barium strontium telluride BaSr<sub>2</sub>Te<sub>3</sub> (#164); r2SCAN+rVV10; incompressibility 35 GPa
lithium scandium plutonium selenide Li<sub>2</sub>ScPuSe<sub>4</sub> (#10); r²SCAN; effective density of states in the valence band at 300 K 2.9e+19 cm^-3; energy separation to the next valence band of the same spin 0.33 eV; energy distance to the opposite-spin VBM 1.19 eV
rhodium iridium silicide RhIrSi (#216); r²SCAN; volume per atom 15 Å3/atom
ordered AlAs<sub>0.2</sub>Sb<sub>0.8</sub> (#82), P = 1.5 GPa; PBEsol; frequency of the lowest Γ-point optical mode (negative values denote imaginary frequencies) 77.24 cm^-1; mean κ<sub>lat</sub> (T = 300 K) 26.72 W/(m K); basal-plane (⊥ c) lattice thermal conductivity at T = 300 K 27.14 W/(m K); phonon thermal conductivity along the c-axis at 300 K 25.88 W/(m K); isotopically pure lattice thermal conductivity κ<sub>pure</sub> at 300 K, averaged over x, y and z 27.11 W/(m K)
ScOs2 (P63/mmc); MS2; site-resolved spin magnetic moment of Os 0.00 Bohr magnetons
zinc oxide ZnO (#160); r²SCAN (remark: without LO-TO splitting); ω<sub>max</sub>(Γ) 558 cm^-1 [measured: ZnO (P63mc): highest zone-centre phonon 552 cm⁻¹ (the silent B1 mode, at 10 K, by inelastic neutron scattering, on a single crystal)]
Mg-Pd-Au compound Mg<sub>8</sub>Pd<sub>2</sub>Au (#12); r²SCAN; elastic constant C<sub>46</sub> 2.8 GPa
HgZn<sub>3</sub>Se<sub>2</sub>Te<sub>2</sub> (#25); Stillinger-Weber (force field); frequency of the lowest Γ-point optical mode (negative values denote imaginary frequencies) 46.12 cm^-1
C10H12O4 (P-1); r2SCAN+rVV10; m<sub>e</sub>* at 23° from the (100) plane normal 0.72 m₀; electron effective mass along a direction 6° from [1−11] 3.0 m₀; m<sub>e</sub>* at 26° from the (010) plane normal 21 m₀
AlSb(110) (F-43m)/ZnSnSb<sub>2</sub>(110) (I-42d); r2SCAN+rVV10; interfacial work of separation 1.39 J m⁻²; smallest atom-to-atom distance between the two slabs 2.62 Å; interfacial dipole -0.02 eV
Sc6Zr3In (P21/m); r²SCAN; shortest Sc–Zr bond length 2.87 Å; shortest Sc–In bond length 3.04 Å; Sc–Sc nearest-neighbor distance 3.13 Å
lanthanum zirconium oxide La<sub>4</sub>Zr<sub>3</sub>O<sub>12</sub> (#1), oxygen-site vacancy (VO), Wyckoff position 1a at (0.66, 0.49, 0.18), chemical potentials most favourable to the defect; r2SCAN with HSE06 band edges; energy of formation for net charge +2 with the electron chemical potential at the VBM -7.84 eV; energy of formation for net charge +1 with the electron chemical potential at the VBM -3.79 eV; energy of formation for net charge 0 with the electron chemical potential at the VBM 0.57 eV; energy of formation for net charge -1 with the electron chemical potential at the VBM 5.19 eV; energy of formation for net charge -2 with the electron chemical potential at the VBM 10.41 eV
La<sub>4</sub>FeOS<sub>6</sub> (#186); r²SCAN; electric field gradient V<sub>zz</sub> at Fe 15.4 ×10²¹ V/m²; Fe-site field-gradient asymmetry parameter 0.02; electric field gradient V<sub>zz</sub> at O 0.78 ×10²¹ V/m²; O-site field-gradient asymmetry parameter 0.18; size of the O NMR quadrupolar coupling C<sub>Q</sub> 0.484 MHz; frequency of the uppermost O NQR line 0.144 MHz
UOICl (R3m); r2SCAN+rVV10; opposite-spin valence band edge below the VBM 0.47 eV; opposite-spin conduction band edge above the CBM 0.86 eV
BaAuSbSe<sub>3</sub> (#11); HSE06 (remark: doubtful: it includes the strain energy of another functional's geometry); enthalpy of formation -0.8 eV per atom
Na3CaMg3AlF14 (R-3m), holes; HSE06+SOC (remark: The holes are so heavy that they may hop rather than move in bands, which the calculation assumes); maximum PF/τ at 300 K 3.8 ×10¹⁰ W/(m K² s); maximum PF/τ at 600 K 4.2 ×10¹⁰ W/(m K² s); maximum PF/τ at 900 K 4.6 ×10¹⁰ W/(m K² s)